Hf5Zr3Pt2Cu2 (Cm), under 1.5 GPa pressure | r2SCAN meta-GGA | volume per atom 19.0 Å3/atom
Ti5AgZn4 (P4/mmm) | r2SCAN meta-GGA | intraband plasma frequency 4.09 eV | r.m.s. Fermi speed 4.35 ×10⁵ m/s | product of electrical resistivity ρ and carrier mean free path λ 13.5 ×10⁻¹⁶ Ω m² | smallest principal plasma frequency 1.62 eV | maximum Drude plasma frequency 4.88 eV | figure of merit ρλ along the optimal transport axis 9.66 ×10⁻¹⁶ Ω m²
GdMnSbO6 (P312) | r2SCAN+U shifted to the HSE06 gap | n(E ⊥ c) at 589 nm 2.17 | refractive index along the c axis at 589 nm 2.07
BaIn2Se4 (I422) | r2SCAN+rVV10 | Bader volume averaged over Ba sites 28.0 Å³ | Bader volume averaged over In sites 19.3 Å³ | Bader volume averaged over Se sites 36.4 Å³
Ti2N (R-3m) | PET-OMat-S (machine-learned potential) | volume per atom 12.6 Å3/atom; vs measured: Ti2N (I41/amd): volume = 12.58 Å³/atom (diffraction)
La2IrAgIn (P21/m), 193Ir Mössbauer spectrum | r2SCAN meta-GGA | Ir isomer shift δ (vs. Ir metal) 1.94 mm/s
CH3NH3SnBr3 (Pm) | r2SCAN+rVV10 | m*h,b 0.098 m_e | hole mass along an axis tilted 20° from [10−1] 0.11 m_e | hole mass along an axis tilted 19° from [101] 0.18 m_e
Hf3GeO8 (I-42m), point defect Ge_i | r2SCAN with HSE06 band edges (remark: further charges may be stable) | (2+/4+) charge transition level above the VBM 3.24 eV | (2+/4+) charge transition level below the CBM 3.14 eV | (0/2+) charge transition level above the VBM 3.65 eV | (0/2+) charge transition level below the CBM 2.73 eV | (2-/0) charge transition level above the VBM 4.36 eV | (2-/0) charge transition level below the CBM 2.02 eV
PtPbBi (F-43m), (100) face | r2SCAN+rVV10 | workfunction 4.35 eV
ZrSiS (P4/nmm) | r2SCAN meta-GGA | mean on-site force constant Φii of Zr 210 N/m | mean on-site force constant Φii of Si 160 N/m | mean on-site force constant Φii of S 149 N/m
MnFe (P-6m2), ordered P-6m2 structure with 56% unlike-atom pairs | EV93 | DOS near EF (about ±0.2 eV) 1.241 states/eV per atom
BaNiIr2 (R3m) | r2SCAN meta-GGA | magnitude of the Ni quadrupole coupling constant 12.9 MHz | position of the highest-frequency peak in the nickel NQR spectrum 6.46 MHz
Cu2Mn(AsO4)2 (P-1) | r2SCAN+U | volume per atom 12.1 Å3/atom
CdBrCl (R3m) | r2SCAN+rVV10 | Cd 4d orbital occupancy per atom 10 | VBM-referenced center of mass of the occupied Cd 4d partial DOS -6.88 eV | Br 4p orbital occupancy per atom 5.6 | VBM-referenced center of mass of the occupied Br 4p partial DOS -1.27 eV | Cl 3p orbital occupancy per atom 5.7 | VBM-referenced center of mass of the occupied Cl 3p partial DOS -1.92 eV
Hf3CoNi2 (P4/mmm) | r2SCAN meta-GGA | m(Co) 1.45 Bohr magnetons | m(Ni) -0.07 Bohr magnetons
Ta2Ni3S8 (Pbam) | r2SCAN meta-GGA (remark: without LO-TO splitting) | top zone-centre optical mode 416 cm⁻¹
Th3As4 (I-43d), calculated at 600 K | r2SCAN+rVV10 | cutoff frequency for 50% of the phonon heat transport 50 cm⁻¹ | cutoff frequency for 90% of the phonon heat transport 105 cm⁻¹
MgIn12Ga6 (R-3) | r2SCAN meta-GGA | worst-axis resistivity scaling figure of merit ρ0 × λ 15.3 ×10⁻¹⁶ Ω m²
CaIn5O8 (F-43m) | r2SCAN meta-GGA | theoretical density 6.18 g cm⁻³ | E_hull (compound itself excluded from the hull) 55 meV atom⁻¹ | cohesive energy Ec 4.57 eV/atom | electronic DOS g(EF) 0.09 per eV per atom
La3IrPt2 (C2/m) | HSE06 hybrid DFT | DOS near EF (about ±0.4 eV) 0.481 states/eV per atom
ScFeGa3 (Pm-3m) | r2SCAN meta-GGA | theoretical density 6.60 g cm⁻³ | E_hull (compound itself excluded from the hull) 47 meV atom⁻¹ | cohesive energy Ec 3.84 eV/atom | electronic DOS g(EF) 0.47 per eV per atom
Rb2AcYSe4 (P2/m), point defect Cl_Se (next to 2 Ac, 3 Rb and 1 Y), 1/16 substitution | r2SCAN meta-GGA | calculated width of the largest electronic gap close to EF 2.573 eV | calculated HOMO-LUMO energy gap ΔEHL 0.000 eV
K2Pd(SO4)2 (P-1), at 300 K | r2SCAN meta-GGA | κL along b 1.1 W m⁻¹ K⁻¹
CoNiMn2 (P-6m2) | HSE06 hybrid DFT (remark: doubtful: the run may have ended in a false, metastable or unconverged electronic or spin state) | bulk modulus B 289 GPa